Simulation summary

D022-Al<sub>3</sub>Sc by r²SCAN -> G-modulus 73.1 GPa, Young's modulus (Y) 172 GPa, Poisson's coefficient ν 0.18, density 2.97 g/cc, incompressibility K 89.5 GPa, universal anisotropy index (5G_V/G<sub>R</sub> + K<sub>V</sub>/K<sub>R</sub> − 6) 0.26 [experiment: Al3Sc (L12 ordered cubic, Pm-3m): bulk modulus 91.5 GPa (298 K); Al3Sc (L1_2, Pm-3m): Young's modulus 166 GPa (298 K); Al3Sc (Pm-3m): shear modulus 68 GPa, Poisson's ratio 0.201, density 3.032 g/cm³ (X-ray density)]
trigonal GaNOZn in #156 by r²SCAN -> G-modulus 65.9 GPa, Young's modulus (Y) 173 GPa, Poisson's coefficient ν 0.32, density 5.86 g/cc, incompressibility K 156 GPa, universal anisotropy index (5G_V/G<sub>R</sub> + K<sub>V</sub>/K<sub>R</sub> − 6) 0.09
hexagonal Y2O2S in P-3m1 by r²SCAN -> G-modulus 70.7 GPa, Young's modulus (Y) 179 GPa, Poisson's coefficient ν 0.26, density 4.89 g/cc, incompressibility K 126 GPa, universal anisotropy index (5G_V/G<sub>R</sub> + K<sub>V</sub>/K<sub>R</sub> − 6) 0.12 [experiment: density 4.9 g/cm³ (Tb-activated phosphor)]
cubic InO<sub>6</sub>Y<sub>3</sub> in #206 by r2SCAN+rVV10 -> G-modulus 60 GPa, Young's modulus (Y) 159 GPa